Simulation summary

Co2Al5 intermetallic [P63/mmc]
functional: DFT (r2SCAN)
spin moment of Co: 0.00 μB

LaCoGe3 (lanthanum cobalt germanide) [I4mm]
functional: optB88-vdW
spin moment of Co: 0.00 μB

Heusler Co2FeGe
functional: HSEsol
spin moment of Co: 1.57 μB
spin moment of Fe: 3.28 μB
observed: ordered moment = 2.56 μB (for Fe, 5 K, powder neutron diffraction)

Co4Nb2O9 (cobalt niobium oxide) [P-3c1]
functional: r²SCAN+D3
remark: D3 may have made this false
spin moment of Co: 2.53 μB
observed: ordered moment = 2.32 μB (trigonal, for Co, neutron diffraction)

spherocobaltite (CoCO3)
functional: r²SCAN+U
spin moment of Co: 2.64 μB